wurtzite AlN (P63mc): theory against experiment

Formation energy. Calculations give -1.524 eV/atom with PBE0, -1.407 eV/atom with DFT-PBE, -1.461 eV/atom with PBE+D3, -1.688 eV/atom with B3LYP, -1.574 eV/atom with vdW-DF-cx, -1.568 eV/atom with rev-vdW-DF2, -1.557 eV/atom with PET-OMat-S+D3(BJ) (machine-learned potential), -1.631 eV/atom with DFT-r2SCAN, -1.511 eV/atom with DFT-HSE06, -1.498 eV/atom with DFT-PBEsol, -1.598 eV/atom with HSEsol, -1.545 eV/atom with SevenNet-0+D3(BJ) (machine-learned potential), -1.61 eV/atom with the RPA on formation and cohesion (on r2SCAN's orbitals) and -1.712 eV/atom with SCAN. In the lab it is -318.4 kJ/mol, or -1.65 eV/atom (formation enthalpy, wurtzite, 300 K), -76.5 kcal/mol, or -1.66 eV/atom (formation enthalpy, 298 K) and -318.6 kJ/mol, or -1.651 eV/atom (formation enthalpy, hexagonal).

Electron mobility at 300 K. Calculations give 801.4 cm²/(V s) with PBEsol on HSE06 bands with spin–orbit coupling. In the lab it is 426 cm²/(V s) and 425 cm²/(V s).

Heat capacity at 300 K. Calculations give 30.8 J/(K mol AlN) with PET-OMAD-S (machine-learned potential), 30 J/(K mol AlN) with first-order quasi-harmonic phonons in HSE06 (with r2SCAN's k-mesh correction), 30.6 J/(K mol AlN) with DFT-PBEsol, 30.04 J/(K mol AlN) with DFT (LDA) and 29.74 J/(K mol AlN) with DFT-r2SCAN. Experiment gives 30.1 J/(mol K) (heat capacity, wurtzite, 298 K).

C11. Calculations give 362 GPa with RPBE, 408 GPa with DFT-HSE06, 384 GPa with optB88-vdW, 378.4 GPa with RPBE+D3, 408 GPa with PBE0, 374.5 GPa with vdW-DF-cx, 413 GPa with r2SCAN+D4, 413 GPa with HSEsol, 372.9 GPa with DFT-PBE, 380.4 GPa with DFT-PBEsol, 382 GPa with PBE+D3, 374 GPa with vdW-DF2, 415 GPa with rSCAN and 386 GPa with OFR2. In the lab it is 410 GPa.

Band gap. Calculations give 4.88 eV with DFT-r2SCAN, 6.37 eV with GW (G0W0 from r2SCAN), 4.06 eV with DFT-PBE, 5.54 eV with HSE06@PBE, 4.35 eV with DFT (LDA), 4.10 eV with PBEsol+SOC, 5.33 eV with mBJ, 4.09 eV with DFT-PBEsol, 6.33 eV with GW (G0W0 from HSE06), 5.76 eV with GW (G0W0 from PBEsol), 5.65 eV with GW (G0W0 from PBE), 6.28 eV with PBE0, 5.85 eV with GW (G0W0 from LDA) and 5.60 eV with DFT-HSE06. Experiment gives 6.3 eV (wurtzite, 298 K), 6.1 eV, 6.2 eV (wurtzite, 298 K) and 5.9 eV.

Static dielectric constant. Calculations give 8.627 with DFT-PBEsol, 8.468 with DFT (LDA), 8.732 with DFT-PBE, 8.414 with RPBE+D4, 8.576 with PBE+D3, 8.09 with r2SCAN+D3, 8.47 with revPBE+D3, 8.176 with DFT-r2SCAN, 8.19 with B3LYP, 7.84 with r2SCAN0, 8.14 with PBE0, 8.14 with r2SCAN+rVV10, 8.679 with PW91 and 8.1 with DFT-HSE06. In the lab it is 9.14 (wurtzite, average), 8.5 (wurtzite, 300 K), 8.8 (wurtzite) and 9 (approximate).

Volume. Calculations give 10.41 Å³/atom with PET-MAD-S 1.6 (machine-learned potential), 10.37 Å³/atom with DFT-HSE06, 10.37 Å³/atom with r2SCAN+rVV10, 10.21 Å³/atom with DFT (LDA), 10.4 Å³/atom with DFT-r2SCAN, 10.36 Å³/atom with PBEsol+D3(BJ), 10.56 Å³/atom with rev-vdW-DF2, 10.65 Å³/atom with DFT-PBE, 10.34 Å³/atom with r2SCANh, 10.4 Å³/atom with PBE+D3(BJ), 10.62 Å³/atom with CHGNet 0.3.0 (machine-learned potential), 10.37 Å³/atom with PBE0, 10.17 Å³/atom with revPBE+D3(BJ) and 10.46 Å³/atom with DFT-PBEsol. In the lab it is 10.43 Å³/atom (diffraction) and 10.43 Å³/atom (diffraction).

Shear modulus. Calculations give 101.5 GPa with SevenNet-0 (machine-learned potential), 131 GPa with PBE0, 107.5 GPa with MACE-MPA-0 (machine-learned potential), 130 GPa with vdW-DF2, 120 GPa with revTPSS, 131 GPa with DFT-HSE06, 123.5 GPa with PET-OMat-S+D3(BJ) (machine-learned potential), 133 GPa with r2SCAN+D3, 133 GPa with DFT-r2SCAN, 69.96 GPa with CHGNet 0.3.0 (machine-learned potential), 118.4 GPa with PBEsol+D3, 131 GPa with HSEsol, 121.1 GPa with DFT-PBE and 119.7 GPa with DFT-PBEsol. In the lab it is 127 GPa (ceramic), 137 GPa (ceramic, 298 K, hot-pressed), 131 GPa and 130 GPa.

C13. Calculations give 91.64 GPa with PET-OMat-S+D3(BJ) (machine-learned potential), 99.85 GPa with PW91, 106.9 GPa with rSCAN, 110 GPa with PBE0, 110.5 GPa with SevenNet-0 (machine-learned potential), 106.7 GPa with DFT (LDA), 107.3 GPa with DFT-PBEsol, 115.6 GPa with SevenNet-0+D3(BJ) (machine-learned potential), 99.35 GPa with rev-vdW-DF2, 119 GPa with HSE06+D3, 97.33 GPa with DFT-PBE, 105.1 GPa with DFT-r2SCAN, 105 GPa with revTPSS and 109.5 GPa with DFT-HSE06. Measurements give 100 GPa (wurtzite, 300 K), 99 GPa (wurtzite, 298 K), 98.9 GPa (single crystal, ultrasonic pulse-echo) and 101 GPa (wurtzite).

Transverse speed of sound. Calculations give 6.202 km/s with PET-OMat-S (machine-learned potential), 6.158 km/s with DFT-PBE, 5.749 km/s with MACE-MPA-0+D3(BJ) (machine-learned potential), 6.019 km/s with PBEsol+D3, 4.673 km/s with CHGNet 0.3.0 (machine-learned potential), 6.067 km/s with DFT-PBEsol, 6.112 km/s with DFT (LDA), 6.22 km/s with PET-MAD-S 1.6 (machine-learned potential), 6.344 km/s with DFT-HSE06, 6.163 km/s with PW91, 4.64 km/s with MEAM (force field), 6.39 km/s with DFT-r2SCAN, 5.565 km/s with SevenNet-0+D3(BJ) (machine-learned potential) and 6.146 km/s with PET-OMat-S+D3(BJ) (machine-learned potential). Measurements give 6.27 km/s (ceramic, density 3.23 g/cm3), 6360 m/s, or 6.36 km/s, 6333 m/s, or 6.333 km/s (wurtzite) and 6.396 km/s (single crystal, average of measured single-crystal elastic constants).